Calculated properties

crystal, symmetry, system, expt., functional, remark, result
V2Pd9Ag, P4/mmm, -, -, DFT-r2SCAN, -, formation energy relative to the convex hull 5 meV/atom; cohesive energy (E_coh) 4.31 eV atom⁻¹; N(EF) 0.95 per eV per atom; bare linear specific-heat coefficient γb 26.9 mJ/(mol K²); mass per unit volume 10.9 g cm⁻³
"non-crystalline Zr-Cu-Ni-Ta (20 at.% Cu, 16 at.% Ni and 11 at.% Ta, balance Zr)", -, -, -, DFT-r2SCAN, a learned potential made the glass, N(EF) 0.91 per eV per atom; bare electronic specific heat coefficient 2.6 ×10⁻⁴ k_B/K per atom
barium carbide (BaC2), C2/c, -, "BaC2 (I4/mmm): heat capacity = 63.9 J/(mol K) (298.15 K); BaC2 (tetragonal, I4/mmm): standard entropy = 88.7 J/(mol K) (298 K)", DFT-PBEsol, -, lowest optical-branch frequency at the BZ center (negative for an imaginary mode) 46.11 cm^-1; average linear thermal expansion coefficient at 300 K 10.79 10⁻⁶/K; Grüneisen parameter at 300 K 0.930; Cp (300 K) 63.48 J/(mol K); 298.15 K entropy 98.10 J/(mol K)
K5Cu3O4, P-1, -, -, "r2SCAN+U, harmonic", -, "ω_upper/ω_lower of the lowest-lying phonon gap (r2SCAN+U, 1 if none) 1.03; zero-point energy (r2SCAN+U) 40.4 meV/atom; r2SCAN+U vibrational entropy S_vib at 298 K 386 J/(mol K)"
Sc4IrBi, P21/m, -, -, DFT-r2SCAN, -, formation energy relative to the convex hull 83 meV/atom; cohesive energy (E_coh) 4.94 eV atom⁻¹; N(EF) 0.76 per eV per atom; bare linear specific-heat coefficient γb 10.74 mJ/(mol K²); mass per unit volume 7.24 g cm⁻³; ΔEf with SOC -0.670 eV atom⁻¹
MgTe, P63/mmc, element: Te, -, "r2SCAN+rVV10, harmonic, at constant volume", -, "constant-volume heat capacity at 298 K (r2SCAN, harmonic approximation) 47.8 J/(mol K)"
Li3PuN3, I4/mmm, -, -, DFT-r2SCAN, -, formation energy relative to the convex hull 0.0 meV/atom; cohesive energy (E_coh) 4.08 eV atom⁻¹; N(EF) 0.05 per eV per atom; bare linear specific-heat coefficient γb 0.84 mJ/(mol K²); mass per unit volume 6.34 g cm⁻³; ΔEf with SOC -0.941 eV atom⁻¹
barium molybdate (BaMoO4), I41/amd, -, "BaMoO4 (I41/a): linear thermal expansion coefficient = 8.53 10⁻⁶/K (powder, 298 to 1273 K, high-temperature X-ray diffraction), heat capacity = 114.7 J/(mol K) (298 K), standard entropy = 144.3 J/(mol K) (298 K)", PET-OMAD-S (machine-learned potential), -, lowest optical-branch frequency at the BZ center (negative for an imaginary mode) 59.82 cm^-1; average linear thermal expansion coefficient at 300 K 6.450 10⁻⁶/K; Grüneisen parameter at 300 K 0.591; Cp (300 K) 117.78 J/(mol K); 298.15 K entropy 160.56 J/(mol K)